Computed values

orthorhombic Y4SrBaO8 [Pmc21, #26] by r²SCAN → largest linear electro-optic coefficient 0.59 pm/V, maximum electro-optic figure of merit n³r 4.47 pm/V, maximum n³r/ε with ε along the applied field 0.21 pm/V
HoMoO4Br [P-1] by r²SCAN → mean atoms-in-molecules (AIM) charge on Ho 2.25 e, mean atoms-in-molecules (AIM) charge on Mo 2.77 e, mean atoms-in-molecules (AIM) charge on O -1.08 e, mean atoms-in-molecules (AIM) charge on Br -0.70 e
cotunnite-type CaH2 [Pnma] by revPBE → unit-cell edge length a 5.974 Å, unit cell dimension b 3.612 Å, cell length c 6.832 Å; vs observed: a = 5.925, b = 3.581, c = 6.776 Å (diffraction, on the paper's own axes)
triclinic NaCuI3O9 [P-1, #2] by r2SCAN shifted to the HSE06 gap → energy at which direct absorption first reaches 1 per micrometre 3.97 eV, computed absorption threshold measured from the band-gap energy 0.31 eV, energy at which direct absorption first reaches 10 per micrometre 5.49 eV, direct contribution to the absorption coefficient at 589 nm 0.00 per μm, η_max of an ideal 0.5 μm thick solar cell (direct transitions only) 0.0 %
hexagonal ScCsS2 [P63/mmc, #194] by r2SCAN+D3(BJ)+SOC → electron effective mass m* 0.56 mₑ
orthorhombic Pd2TaTiSi2 [Amm2, #38] by rVV10 → atomic volume 15.7 Å3/atom
triclinic C22H42Si2 [P-1, #2] by r2SCAN+rVV10 shifted to the HSE06 gap → energy at which direct absorption first reaches 1 per micrometre 4.60 eV, computed absorption threshold measured from the band-gap energy 0.00 eV, energy at which direct absorption first reaches 10 per micrometre 4.74 eV, direct contribution to the absorption coefficient at 589 nm 0.00 per μm, η_max of an ideal 0.5 μm thick solar cell (direct transitions only) 0.0 %
orthorhombic SnLaBa2S5 [Cmc21, #36], free holes by HSE06 + SOC → Seebeck coefficient α for a doping density of 1e+18/cm³ at 300 K 4 μV/K, Seebeck coefficient α for a doping density of 1e+19/cm³ at 300 K 4 μV/K, Seebeck coefficient α for a doping density of 1e+20/cm³ at 300 K 0 μV/K, Seebeck coefficient α for a doping density of 1e+21/cm³ at 300 K -2 μV/K
SrPtZn [P4/nmm] by r²SCAN → CIE L* 81, colour parameter a* 1, CIE b* 13, C*ab 13
Fm-3m K2Pt(111) on R-3m Bi2Te3(0001) by r2SCAN+rVV10 → W_sep 0.29 J/m2, shortest interfacial contact distance 3.36 Å
CeSiBO5 [P31] by r2SCAN+U → single-axis rms displacement u_rms (Ce, 0 K) 0.032 Å, single-axis rms displacement u_rms (Si, 0 K) 0.040 Å, single-axis rms displacement u_rms (B, 0 K) 0.050 Å, single-axis rms displacement u_rms (O, 0 K) 0.055 Å
trigonal Ge6SSe4Te [P3m1, #156] by r²SCAN (remark: doubtful: it relaxed to a cell whose proportions differ from the given one's by over 8%) → computed smallest direct gap 0.724 eV
tetragonal CuPt2Mo4Nb [P-4m2, #115], Nb_Pt[0], 32-atom cell by HSE → average DOS within approximately ±0.4 eV of the Fermi level 0.570 states/eV per atom
MoSi2-type Ti2Pd [I4/mmm], -4.5% biaxial strain in the (100) plane by GGA-PBEsol → atomic volume 15.0 Å3/atom; vs observed: unstrained Ti2Pd (I4/mmm): volume = 16.00 Å³/atom (diffraction)
orthorhombic Ga2AuAgS4 [Pbam, #55] by r2SCANh, of the electrons alone, at long wavelengths → birefringence 0.360, optical refractive index 2.394
monoclinic Ti4HfS10 [C2/m, #12], +1.6% biaxial strain in the (001) plane, other dimensions held by GW (G₀W₀@r2SCAN) → computed smallest direct gap 1.271 eV
triclinic KGe2H3O5 [P1, #1] by r²SCAN → ε(0) 7.0
monoclinic AgCu5Ba4(001) surface [P21/m, #11] by RPBE → ΔE_H (RPBE) -0.34 eV, ΔE_Cl (RPBE) -2.63 eV, hydrogen adsorption energy minus chlorine adsorption energy calculated with the RPBE functional 2.29 eV
trigonal Ta6CN2 [P312, #149] by r2SCAN+rVV10 → atomic volume 13.3 Å3/atom
zircon-type PaSiO4 by r²SCAN → energy above the convex hull 13 meV atom⁻¹, E_coh 7.15 eV/atom, mass per unit volume 6.84 g/cm³, formation energy with SOC -3.412 eV/atom
Pd6GaSn [P4/mmm] by r²SCAN → Fermi-level density of states g(EF) in the presence of SOC 0.70 per eV per atom
BaLaCuSe3 [Cmcm], on the lattice of BaYCuSe3 by PBEsol0 → min. optical phonon freq. at Γ (imag. as negative) 43.88 1/cm
tetragonal AgTl2LiSe4 [I-4, #82] by r2SCAN+rVV10 → mean atoms-in-molecules (AIM) charge on Li 0.88 e, mean atoms-in-molecules (AIM) charge on Tl 0.76 e, mean atoms-in-molecules (AIM) charge on Ag 0.32 e, mean atoms-in-molecules (AIM) charge on Se -0.68 e
tetragonal PdNbTiHf [P4mm, #99] by r²SCAN → Pd 4d orbital occupancy per atom 9.2, palladium 4d band centre (filled states only, Fermi level at zero) -3.90 eV
PbAlO(BO3) [Pnma] by r²SCAN → incompressibility 87 GPa
1T-VLiS2, Vac_S[0], S-rich by r²SCAN → unrelaxed formation energy E_f 3.35 eV
tetragonal Fe3Rb5O6 [I-42d, #122] by r2SCAN+U → C11 61.7 GPa, C12 46.7 GPa, C13 32.4 GPa, C33 48.3 GPa, C44 12.1 GPa, C66 30.5 GPa
tetragonal GeP by r²SCAN → ρ(300 K) 6.4 μΩ cm
monoclinic NpKF5 [C2/c, #15] by r²SCAN → enthalpy of formation -3.70 eV/atom
orthorhombic ZnCu2SiSe2S2 [Fmm2, #42], free holes by r2SCAN + SOC → Seebeck coefficient α for a doping density of 1e+18/cm³ at 300 K 538 μV/K, Seebeck coefficient α for a doping density of 1e+19/cm³ at 300 K 344 μV/K, Seebeck coefficient α for a doping density of 1e+20/cm³ at 300 K 182 μV/K, Seebeck coefficient α for a doping density of 1e+21/cm³ at 300 K 89 μV/K
monoclinic TlRb3Cl6 [P21/c, #14] by r2SCAN+rVV10 → C46 -0.8 GPa
Ba2NiC2 [P-3m1] by r²SCAN → interband part of Im ε(ω) at a photon energy of 0.5 eV 9.1, interband part of Im ε(ω) at a photon energy of 0.75 eV 5.2, interband part of Im ε(ω) at a photon energy of 1 eV 5.5, interband part of Im ε(ω) at a photon energy of 1.25 eV 7.4, interband part of Im ε(ω) at a photon energy of 1.5 eV 4.7, interband part of Im ε(ω) at a photon energy of 2 eV 7.2